First-principles data

Bi6SeO12 (R-3, No. 148) by r²SCAN+rVV10 -> average volume per atom 14.9 Å³ per atom
Pb2Cd2SnSe5 (C2/m, No. 12) by MACE-MPA-0 (machine-learned potential) -> average volume per atom 26.9 Å³ per atom
Li2GeO3 (C2/c, No. 15) by HSE06 -> average volume per atom 8.4 Å³ per atom; vs expt.: Li2GeO3 (Cmc21): volume 10.66 Å³/atom (diffraction)
Lu2Sc3S6 (C2/m, No. 12) by r2SCAN -> average volume per atom 19.9 Å³ per atom
SrPb2HgF8 (Pmmm) by r2SCAN -> average volume per atom 16.2 Å³ per atom
6H-BaTcO3 (P63/mmc, No. 194) by r2SCAN -> average volume per atom 13.6 Å³ per atom
Sr2Pb2GdCu3O8 (P4/mmm, No. 123) by r2SCAN -> average volume per atom 14.4 Å³ per atom
ordered Zn0.2Cd0.2Hg0.6S0.4Te0.6 (Pm, No. 6), (001)-plane biaxial strain: -1% by Stillinger-Weber (force field) -> average volume per atom 28.3 Å³ per atom
W2Ru2CN (Imm2, No. 44) by PET-OMAD-S (machine-learned potential) -> average volume per atom 11.8 Å³ per atom
ordered Hf0.5Ti0.5Au (P4mm, No. 99), (001)-plane biaxial strain: -1.5% by PBEsol -> average volume per atom 17.4 Å³ per atom
CdHg2Se3 (Cc, No. 9) by MACE-MPA-0+D3(BJ) (machine-learned potential) -> average volume per atom 29.5 Å³ per atom
BaPbF4 (P4/mmm, No. 123) by r2SCAN -> average volume per atom 18.5 Å³ per atom